First-principles data

Crystal, Space group, Functional, Result, measured
Lu3PtAl3Si2, P-62m, r2SCAN, energy above the hull (EAH) 0.0 meV atom⁻¹; atomisation energy per atom 5.23 eV/atom; DOS at the Fermi level 0.35 per eV per atom; bare Sommerfeld coefficient 7.47 mJ/(mol K²); crystallographic density D_x 8.68 g cm⁻³; ΔE_f with SOC -0.925 eV/atom, -
CaMg10Ag2, Fmmm, r2SCAN, energy above the hull (EAH) 28 meV atom⁻¹; atomisation energy per atom 2.00 eV/atom; DOS at the Fermi level 0.54 per eV per atom; bare Sommerfeld coefficient 16.5 mJ/(mol K²); crystallographic density D_x 2.82 g cm⁻³, -
NaCl-type MnTe, -, r²SCAN+rVV10, vibrational entropy at 50 K 14.2 J/(mol K); vibrational entropy at 100 K 37.8 J/(mol K); vibrational entropy at 200 K 68.8 J/(mol K); vibrational entropy at 298 K 88.0 J/(mol K); vibrational entropy at 600 K 122.4 J/(mol K); vibrational entropy at 1000 K 147.8 J/(mol K), "MnTe (P63/mmc): standard entropy = 92.8 J/(mol K) (powder, 298 K, EMF of concentration cells)"
BaSc4Al5, P4/mmm, r2SCAN, energy above the hull (EAH) 82 meV atom⁻¹; atomisation energy per atom 3.98 eV/atom; DOS at the Fermi level 0.54 per eV per atom; bare Sommerfeld coefficient 12.8 mJ/(mol K²); crystallographic density D_x 3.46 g cm⁻³, -
VS2, P42/mnm, PBEsol+DMFT, electronic heat capacity coefficient 9.366 mJ/(mol K²), -
Y3NiPt2In3, P-62m, r2SCAN, energy above the hull (EAH) 0.0 meV atom⁻¹; atomisation energy per atom 4.92 eV/atom; DOS at the Fermi level 0.80 per eV per atom; bare Sommerfeld coefficient 16.92 mJ/(mol K²); crystallographic density D_x 9.30 g cm⁻³; ΔE_f with SOC -0.962 eV/atom, -
TiV6W, Amm2, r2SCAN, energy above the hull (EAH) 35 meV atom⁻¹; atomisation energy per atom 5.08 eV/atom; DOS at the Fermi level 1.21 per eV per atom; bare Sommerfeld coefficient 22.88 mJ/(mol K²); crystallographic density D_x 7.80 g cm⁻³; ΔE_f with SOC 0.007 eV/atom, -
Co7Rh3, C2/m, r2SCAN, energy above the hull (EAH) 28 meV atom⁻¹; atomisation energy per atom 4.93 eV/atom; DOS at the Fermi level 0.78 per eV per atom; bare Sommerfeld coefficient 18.3 mJ/(mol K²); crystallographic density D_x 9.93 g cm⁻³, -